Simulation summary

Task: estimate the r²SCAN, harmonic, at constant volume result for tetragonal Hf2Si3 (P-4m2).
Answer: harmonic heat capacity at 298 K by r2SCAN 111.0 J/(mol K)

Task: estimate the r2SCAN meta-GGA result for monoclinic IrRhY4 (C2/c).
Answer: energy above hull 45 meV/atom, cohesive energy 5.52 eV/atom, states at Fermi level 0.89 per eV per atom, unenhanced Sommerfeld coefficient 12.60 mJ/(mol K²), density 7.14 g/cm³ and formation energy with spin-orbit coupling -0.673 eV/atom

Q: What does PBEsol+DMFT give for hexagonal Ti3C2Ta (P6_3/mmc)?
A: The electronic heat capacity coefficient γ is 10.410 mJ/(mol K²).

Q: What does PBEsol+DMFT give for Hf3Zr3CoBi2 (P-62m) (-0.5% biaxial strain in the (0001) plane)?
A: The electronic heat capacity coefficient γ is 17.289 mJ/(mol K²).

Task: estimate the GGA-PBEsol result for marcasite FeTe2 (at 1.5 GPa).
Answer: lowest optical phonon at the zone centre (negative if imaginary) 115.2 cm⁻¹, mean linear thermal expansion coefficient at 300 K 8.469 10⁻⁶/K, mean Grüneisen parameter at 300 K 1.558, heat capacity at constant pressure at 300 K 70.83 J/(mol K) and entropy at 298.15 K 92.31 J/(mol K)
As measured, FeTe2 (Pnnm) at ambient pressure has a heat capacity of 73.89 J/(mol K) (302.2 K) and a standard entropy of 100.2 J/(mol K) (298.15 K, calorimetry).

Task: estimate the r²SCAN+rVV10 result for tetragonal Bi2AuCe (P4/nmm).
Answer: energy above hull 30 meV/atom, cohesive energy 3.98 eV/atom, states at Fermi level 0.46 per eV per atom, unenhanced Sommerfeld coefficient 4.32 mJ/(mol K²), density 11.66 g/cm³ and formation energy with spin-orbit coupling -0.644 eV/atom

Task: estimate the r2SCAN meta-GGA result for tetragonal Sn4Sc4La5 (I4/m).
Answer: energy above hull 36 meV/atom, cohesive energy 4.44 eV/atom, states at Fermi level 0.60 per eV per atom, unenhanced Sommerfeld coefficient 18.3 mJ/(mol K²), density 5.64 g/cm³ and formation energy with spin-orbit coupling -0.686 eV/atom

Q: What does r2SCAN meta-GGA give for orthorhombic WNbB2 (Pmc2_1)?
A: The energy above hull is 10 meV/atom, the cohesive energy is 7.32 eV/atom, the states at Fermi level is 0.38 per eV per atom, the unenhanced Sommerfeld coefficient is 3.56 mJ/(mol K²), the density is 11.42 g/cm³ and the formation energy with spin-orbit coupling is -0.614 eV/atom.